Simulation summary

r2SCAN predicts that La2ScSnC in P4/mmm, no. 123 has a real permittivity ε′ at 633 nm of 6.7 and an imaginary part of the dielectric function at 633 nm of 16.
r²SCAN with HSE06 band edges predicts that the v_{Ti} defect in Ti3O3N2 in Cmcm, no. 63 (site 4c at 0 0.2 0.25) (remark: further charges may be stable) has an emission FWHM at 300 K for hole capture in charge state 0 of 0.64 eV.
PET-MAD-S 1.6 (machine-learned potential) gives MgSiAs2 in Cm a lowest Γ-point phonon frequency excluding acoustic modes (imaginary reported as negative) of 47.70 1/cm.
r²SCAN+U predicts that Ba3CrTa2O9 in C2/m has a 5p orbital population per Ba atom (occupied states) of 5.9, an occupied Ba 5p band centre relative to the VBM of -13.18 eV, a 3d orbital population per Cr atom (occupied states) of 4.4, an occupied Cr 3d band centre relative to the VBM of -2.06 eV, a 5d orbital population per Ta atom (occupied states) of 2.4 and an occupied Ta 5d band centre relative to the VBM of -6.05 eV.
SG4 predicts that Li2SiSe3 in Imm2, no. 44 has a hole effective mass (harmonic mean over directions) of 0.814 mₑ.
r2SCAN gives aluminate sodalite Ca4Al6O12S an E_f of -3.24 eV per atom.
r2SCAN predicts that La4Ir2In5 in P2/m, no. 10 has a mean Bader charge on lanthanum atoms of 1.38 e, a mean Bader charge on iridium atoms of -1.54 e and a mean Bader charge on indium atoms of -0.48 e.
r2SCAN gives Ca12Cu6Ga in Im-3, no. 204 a spectral reflectance R(λ) at 450 nm of 53 %, a spectral reflectance R(λ) at 550 nm of 64 %, a spectral reflectance R(λ) at 633 nm of 60 % and a spectral reflectance R(λ) at 650 nm of 60 %.
r²SCAN+U gives CuSbBO5 in C2/c, no. 15 a calculated minimum direct band gap of 2.10 eV and a bandgap calculated with spin–orbit coupling (SOC) of 1.99 eV.
SOGGA predicts that Ta2W4Nb in R-3m, no. 166 has a volume per atom of 16.3 Å3/atom.
PBEsol+SOC predicts that NpAlGa in P3m1, no. 156 has a calculated energy band gap of 0.00 eV.
r2SCAN predicts that MgCN2 in I-42d, no. 122 (at 300 K) has a phonon frequency at which cumulative κ_lat reaches 50% of the total of 72 1/cm.
r2SCAN gives Cu14GaGe in Amm2, no. 38 a bulk modulus K of 151 GPa.
PBEsol+DMFT predicts that CrGa2Bi2 in Ibam, no. 72 has a maximum dynamically screened moment of a d shell in the paramagnetic state of 2.279 μB and a maximum instantaneous local moment of a d shell of 2.875 μB.
r²SCAN+U predicts that MnB2O4 in C2/c, no. 15 (at 600 K) has a median group velocity of heat-carrying phonons along the direction of lowest thermal conductivity of 2.5 km/s and a median lifetime of phonons carrying heat along the worst-conducting direction of 2.5 ps.
PET-OMat-S (machine-learned potential) gives Cs2K2Mg4Bi3Sb in I4mm a lowest Γ-point phonon frequency excluding acoustic modes (imaginary reported as negative) of 47.51 1/cm.
r2SCAN predicts that the (100) face of VSbO5 in C2/c, no. 15 (top layer O, then O and VSbO, from the bulk band edges) has a surface ionisation energy of 8.66 eV.
SevenNet-l3i5 (machine-learned potential) predicts that CaIrO3 in Pnma, no. 62 has an E_f of -1.64 eV per atom.
r2SCAN gives Au2ZnSn2 in P21/m, no. 11 a Fermi-level density of states of 0.34 per eV per atom.
r2SCAN gives the 119Sn Mössbauer spectrum of BaSn3 in P63/mmc a Sn isomer shift relative to CaSnO3 or SnO2 of 2.46 mm/s, a Mössbauer quadrupole splitting of tin of -0.65 mm/s, a principal component of the electric field gradient at the tin site of 7.81 ×10²¹ V/m² and a ηQ(Sn) of 0.16.
r2SCAN predicts that CaAuZn2Ge in I4mm, no. 107 has a second-order elastic constant C11 of 134 GPa, a second-order elastic constant C12 of 27.0 GPa, a second-order elastic constant C13 of 64.1 GPa, a second-order elastic constant C33 of 140 GPa, a second-order elastic constant C44 of 28.6 GPa and a second-order elastic constant C66 of 23.2 GPa.
r²SCAN+rVV10 predicts that the 237Np Mössbauer spectrum of Li2Cu2NpTe4 in C2/m has a Np Mössbauer shift δ (w.r.t. NpAl2) of 13 mm/s.
r2SCAN gives alpha-RhBi2 a second-order elastic constant C46 of -19.6 GPa.
When Mg2GeO4 (Pnma) is measured, the bulk modulus is 120 GPa (Brillouin spectroscopy). r2SCAN predicts that Mg2GeO4 in Imma, no. 74 has a bulk modulus K of 161 GPa.
r²SCAN+rVV10 predicts that Ba3AlP3 in Cmce has a shear modulus of 20.8 GPa, a Young modulus of 54.0 GPa, a ν of 0.30, a ρ of 4.17 g/cm³, a bulk modulus (K) of 45.0 GPa and an elastic anisotropy (universal index) of 0.47.
r2SCAN predicts that Y2RhZn2 in C2/c, no. 15 has a real permittivity ε′ at 633 nm of -3.4 and an imaginary part of the dielectric function at 633 nm of 15.
r²SCAN+U shifted to the HSE06 gap predicts that CaMg6NiO8 in P4/mmm, no. 123 has a static index of refraction (electronic only) of 1.77, an ε∞ of 3.14, a n(589 nm) of 1.79, a birefringence in the long-wavelength limit of 0.024, a birefringence at 589 nm of 0.028 and a V-number of 48.
r²SCAN+rVV10 gives C16H12O2 in P21, no. 4 an E_f of -0.11 eV per atom.
r2SCAN gives ZnIn2SiN4 in Pc, no. 7 a volume per atom of 13.2 Å3/atom.
r2SCAN gives SrPt3Ge in Cmcm, no. 63 a spectral reflectance R(λ) at 450 nm of 52 %, a spectral reflectance R(λ) at 550 nm of 52 %, a spectral reflectance R(λ) at 633 nm of 55 % and a spectral reflectance R(λ) at 650 nm of 56 %.
r²SCAN+U+rVV10 gives Tl2MoBr6 in I4/m, no. 87 an energy offset ΔE to the next same-spin valence band of 0.00 eV.
r²SCAN+U+rVV10 gives CuNiF2 in R-3m, no. 166 (remark: has imaginary modes; without LO-TO splitting) a highest optical phonon frequency at Γ of 472 1/cm.